Computed values

URe2 [Cmcm] (under biaxial strain of +3% in the (001) plane) was studied in PBEsol, where its volume equals 18.0 Å3/atom. In the lab, unstrained URe2 (Cmcm) shows a volume of 18.12 Å³/atom (diffraction).

Within r2SCAN, Ag2Br2F [Pnma] is found to have a bulk resistivity times mean free path along the axis where the product is largest of 93.4 ×10⁻¹⁶ Ω m².

Li3W2O7 [Cmc2_1] was studied in r²SCAN+rVV10, where its bulk modulus B equals 99 GPa.

Ho6MnBi2 [P-62m] was studied in r²SCAN+rVV10, where its ⟨V_Bader⟩(Ho) equals 21.9 Å3, its ⟨V_Bader⟩(Mn) equals 34.0 Å3 and its ⟨V_Bader⟩(Bi) equals 41.8 Å3.

Conduction electrons in rock-salt dysprosium monophosphide was studied in HSE06, where its thermoelectric power at 600 K and a carrier density of 1e+18 cm⁻³ equals -10 μV K⁻¹, its thermoelectric power at 600 K and a carrier density of 1e+19 cm⁻³ equals -10 μV K⁻¹, its thermoelectric power at 600 K and a carrier density of 1e+20 cm⁻³ equals -13 μV K⁻¹ and its thermoelectric power at 600 K and a carrier density of 1e+21 cm⁻³ equals -29 μV K⁻¹.

Within r2SCAN, the (102) facet of berthierite (FeSb2S4) [Pnma] (Sb termination above S) is found to have a filled surface-state position with respect to the VB maximum of 0.25 eV, an energy separation of unfilled surface states below the conduction-band bottom of 0.15 eV and a directionally averaged tensile surface stress of 0.2 N/m.

Within r2SCAN, Mn3AsN [I4/mcm] is found to have an electric field gradient V_zz at As of 1.94 ×10²¹ V/m², a η of the EFG at As of 0.73, a magnitude of C_Q(As) of 14.6 MHz, a maximum arsenic nuclear quadrupole resonance (NQR) frequency of 7.92 MHz, an electric field gradient V_zz at N of 0.63 ×10²¹ V/m² and a η of the EFG at N of 0.46.

Na2(OH)F [P2_1/m] was studied in r²SCAN+rVV10, where its mean Bader effective charge Q_B of Na equals 0.88 e, its mean Bader effective charge Q_B of O equals -1.36 e, its mean Bader effective charge Q_B of H equals 0.50 e and its mean Bader effective charge Q_B of F equals -0.89 e.

Li2BaMn4N4 [I4/mmm] was studied in HSE06, where its calculated band-gap energy equals 1.27 eV.

Within r2SCAN, HfZrAsP [P6_3mc] is found to have a normalized first moment of the occupied As 4p projected density of states about E_F of -3.46 eV, a P 3p orbital occupancy per atom of 3.7 and a normalized first moment of the occupied P 3p projected density of states about E_F of -4.41 eV.

Within r²SCAN+rVV10, K8SnSb4 [Fd-3m] is found to have a K/μ of 1.83, a v_l of 3.06 km s⁻¹, a sound velocity v_T (shear mode) of 1.72 km s⁻¹, a mean sound speed of 1.92 km s⁻¹, a Debye temperature θ_D of 165 K and a κ_min of 0.30 W m-1 K-1.

Pd3AgGa2 [P4/mmm] was studied in r2SCAN, where its plasma frequency ω_p equals 6.45 eV, its v_F,rms equals 8.91 ×10⁵ m/s, its ρ_0λ product equals 11.0 ×10⁻¹⁶ Ω m², its minimum unscreened plasma frequency equals 6.34 eV, its largest principal value of ω_p equals 6.50 eV and its resistivity–mean free path product along the best axis equals 10.3 ×10⁻¹⁶ Ω m².